At the r2SCAN level, Pu3LiK4O8 (R-3m) shows a net moment of 0.81 μB per atom.
At the r²SCAN+rVV10 shifted to the HSE06 gap level, In2TmLiCl6 (P21/c) shows a refractive index at long wavelengths of 1.98, an electronic permittivity of 3.93, a refractive index at 589 nm of 2.05, a birefringence at long wavelengths of 0.011, a birefringence at 589 nm of 0.012 and a Abbe number of 20.
According to r2SCAN, Au5Pd6V (Cmmm) has a calculated band gap of 0.00 eV.
At the r2SCAN level, Rh3SmSi2 (P6/mmm) shows a percent change of axes for 1 percent of volume (a) of 0.38 and a percent change of axes for 1 percent of volume (c) of 0.24.
According to LDA, Fe4Co2SiGe (Pmn21) (2 + 2 superlattice) has a net moment of 1.20 μB per atom.
At the PBEsol level, ZnMg3CdS2Te3 (Cm) shows a bulk modulus of 46 GPa.
At the HSE12s level, AlPd6Y (P4/mmm) shows a density of states within about 0.2 eV of the Fermi level of 0.373 states/eV per atom.
At the r2SCAN level, the (100) facet of GaNiPt (C2/m) (t_film = 12.0 Å) shows a mean distance to the nearest neighbour of 2.509 Å, a distance between the film's outermost nuclei of 10.46 Å and a shortest distance between two atoms of 2.431 Å.
At the r²SCAN + SOC level, free holes in Pb2O(SO4) (dilead oxide sulfate) (C2/m) shows a Seebeck coefficient at 600 K (doping 1e+18 per cm³) of 777 μV/K, a Seebeck coefficient at 600 K (doping 1e+19 per cm³) of 578 μV/K, a Seebeck coefficient at 600 K (doping 1e+20 per cm³) of 380 μV/K and a Seebeck coefficient at 600 K (doping 1e+21 per cm³) of 184 μV/K.
According to N12-SX, Ag2GaBO4 (I-4) has a mean electron mass of 0.38 electron masses.
According to HSE06, Ba2SiSe2S2 (P21/m) has a calculated least direct gap of 3.82 eV.
At the SG4 level, V2Nb7 (C2/m) (at 2 GPa) shows a calculated band gap of 0.00 eV.
At the r2SCAN level, GaNbMn2 (P4/mmm) shows an interband ε2 (3 eV) of 20 and an interband ε2 (5 eV) of 12.
According to r²SCAN+U, CuCm2O4 (I4/mmm) has a volume of 13.4 Å³ per atom.
At the r2SCAN level, CuNiCa2As2 (P-6m2) shows a mean interband ε2 from 800 to 2500 nm of 12.
At the r2SCAN level, In2PtBa3 (C2/c) shows a calculated band gap of 0.00 eV.
According to HSE06, CoSn2 (cobalt distannide) (I4/mcm) (remark: doubtful: it includes the strain energy of another functional's geometry) has an energy of formation of 0.17 eV per atom.
At the r2SCAN level, Y2Cr3O12 (Pba2) shows a nearest neighbours (Cr–O) of 1.62 Å and a nearest neighbours (Y–O) of 2.23 Å.
At the r2SCAN level, ErSi on Si(110) shows an interface energy of 0.963 J/m².
At the HSE06 level, CrPb2NaCl8 (P2/m) shows a calculated least direct gap of 2.98 eV and a calculated band gap with spin-orbit coupling of 2.93 eV.
According to HSE06, the (110) facet of InCu8 (I4/mmm) (t_film = 11.0 Å) has a density of states within about 0.2 eV of the Fermi level of 0.249 states/eV per atom.
At the HSEsol level, HgSO4 (mercury(II) sulfate) (Pmn21) shows a lattice constant a of 6.539 Å, a lattice constant b of 4.773 Å and a lattice constant c of 4.823 Å. Experimentally, HgSO4 (Pmn21) has a = 6.581, b = 4.785, c = 4.821 Å (diffraction, on the paper's own axes).
At the r2SCAN level, Cu3Ti (Pmmn) shows a rms displacement along one axis at 0 K (Ti) of 0.043 Å and a rms displacement along one axis at 0 K (Cu) of 0.042 Å.
At the HSE06 with r²SCAN's spin-orbit shift level, a vertical molybdenum diselenide/PtTeS heterostructure of monolayers shows a calculated lower sheet's gap of 1.23 eV and a calculated upper sheet's gap of 1.79 eV.